DFT results

r2SCAN run on LaTiSbO6 (space group P312), absolute temperature 300 K finished: lattice thermal conductivity = 5.0 W/(m K), isotopically pure lattice thermal conductivity = 5.0 W/(m K), lattice thermal conductivity in 100 nm grains = 3.9 W/(m K), lattice thermal diffusivity = 2.2 mm²/s, isochoric heat capacity = 2.30 MJ/(m³ K), heat capacity weighted anharmonic linewidth percent of frequency = 2.0
HSE06 run on hafnium tin sulfide (HfSnS3) (space group Pnma), tin antisite on the hafnium site (Sn(Hf)) finished: transition level above valence band (0/-1) = 1.41 eV, transition level below conduction band (0/-1) = 0.26 eV, transition level above valence band (-1/-2) = 1.43 eV, transition level below conduction band (-1/-2) = 0.24 eV
r2SCAN run on Mn2Pd6Ag (space group C2/m) finished: electrons per atom (filled shells, Mn 3d) = 5.4, band centre from the Fermi level (filled shells, Mn 3d) = -3.06 eV, electrons per atom (filled shells, Pd 4d) = 9.4, band centre from the Fermi level (filled shells, Pd 4d) = -2.53 eV, electrons per atom (filled shells, Ag 4d) = 9.8, band centre from the Fermi level (filled shells, Ag 4d) = -4.69 eV
PBEsol run on cesium tin fluoride (CsSn2F5) (space group I4/mmm) finished: lowest optical phonon at the zone centre (negative if imaginary) = -120.8 cm⁻¹, mean electronic relative permittivity = 3.702, long-wavelength refractive index (mean over directions) = 1.924, birefringence (extraordinary less ordinary index) = -0.152
vdW-DF-cx run on YScInN3 (space group Imm2), -1% biaxial strain in the (001) plane finished: theoretical band gap = 1.09 eV
r2SCAN run on intermetallic Ca2MgAg3Sn4 (space group P-4m2) finished: nearest neighbours (Ag–Sn) = 2.67 Å, nearest neighbours (Mg–Sn) = 2.85 Å, nearest neighbours (Ca–Sn) = 3.39 Å
HSE06 run on CsAg2P6O18 (space group C2/m) finished: sizes of the largest moments within atomic spheres (Ag) = 0.33 μB
r2SCAN+U run on purpurite (manganese(III) orthophosphate) finished: largest atomic moment = 3.30 μB, magnetisation = 0.00 T, lead of parallel spins over the best other order = -10 meV per magnetic atom
PBE+U run on corundum-type divanadium trioxide (space group R-3c) finished: theoretical band gap = 0.97 eV [lab value: V2O3 (C2/c): band gap = 0.6 eV (at an unstated temperature)]
r2SCAN run on intermetallic Ba2RhAu (space group P2_1/m) finished: states at the Fermi level = 0.15 per eV per atom
r2SCAN run on Ni2PtSi (space group Fmmm) finished: energy of formation = -0.46 eV per atom
PBEsol run on intermetallic MoRu4Co3 (space group Cmm2) finished: energy of formation = 0.06 eV per atom
r2SCAN+rVV10 run on Pb2Li2STeF2 (space group P4mm) finished: density = 6.636 g/cm³, mean distance to the nearest neighbour = 2.515 Å, lattice constant a = 4.125 Å
r2SCAN run on SrPt2B2C (space group I4/mmm) finished: states at Fermi level with spin-orbit coupling = 0.15 per eV per atom
r2SCAN run on titanium rhodium silicide (Ti2RhSi2) (space group P4/mbm) finished: elastic constant (C11) = 356 GPa, elastic constant (C12) = 129 GPa, elastic constant (C13) = 104 GPa, elastic constant (C33) = 272 GPa, elastic constant (C44) = 131 GPa, elastic constant (C66) = 136 GPa
r2SCAN+D3(BJ)-ATM run on magnesium zinc oxide (MgZn5O6) (space group P-3m1), pressurized to 12 GPa (remark: without LO-TO splitting) finished: top optical phonon = 664 cm⁻¹